tetragonal CsAuBr3 perovskite: theory against experiment

Band gap
- calculated, vdW-DF2: 0.42 eV
- calculated, HSE06, on the r²SCAN+rVV10 structure: 0.73 eV
- calculated, LC-ωPBE, on the r²SCAN+rVV10 structure: 4.51 eV
- calculated, r²SCAN with its own U and V, on the r²SCAN+rVV10 structure: 0.13 eV
- calculated, PBE0: 2.22 eV
- calculated, r²SCAN0: 2.15 eV
- calculated, HSE06: 0.74 eV
- calculated, PBEsol: 0.36 eV
- calculated, r2SCAN: 0.67 eV
- calculated, mTASK, on the r²SCAN+rVV10 structure: 0.53 eV
- calculated, LDA: 0.06 eV
- calculated, HSE06@PBE: 1.05 eV
- calculated, HLE17, on the r²SCAN+rVV10 structure: 0.29 eV
- calculated, PBE: 0.75 eV
- experiment: 1.6 eV (optical gap, distorted perovskite, optical reflectivity)

Lattice constant a
- calculated, rev-vdW-DF2: 7.718 Å
- calculated, r²SCAN-L: 7.808 Å
- calculated, vdW-DF3-opt2: 7.679 Å
- calculated, vdW-DF2: 8.058 Å
- calculated, r²SCAN+D4: 7.739 Å
- calculated, PBEsol: 7.643 Å
- calculated, r2SCAN: 7.796 Å
- calculated, vdW-DF-cx: 7.663 Å
- calculated, HSEsol: 7.726 Å
- calculated, HSE06: 7.928 Å
- calculated, PBE: 7.937 Å
- calculated, LDA: 7.486 Å
- calculated, PBE0: 7.964 Å
- calculated, optB86b-vdW: 7.7 Å
- experiment: 7.787 Å (tetragonal distorted perovskite, single crystal, 298 K, single-crystal X-ray diffraction)

Lattice constant c
- calculated, r²SCAN+rVV10: 11.26 Å
- calculated, LDA: 10.93 Å
- calculated, BEEF-vdW: 11.89 Å
- calculated, PBE0: 11.71 Å
- calculated, revPBE: 12.43 Å
- calculated, revTPSS: 11.54 Å
- calculated, PBEsol: 11.27 Å
- calculated, vdW-DF2: 11.74 Å
- calculated, r2SCAN: 11.49 Å
- calculated, LAK: 11.55 Å
- calculated, PBE: 11.79 Å
- calculated, HSE06+D3: 11.28 Å
- calculated, r²SCANh: 11.49 Å
- calculated, HSE06: 11.73 Å
- experiment: 11.308 Å (tetragonal distorted perovskite, powder X-ray diffraction)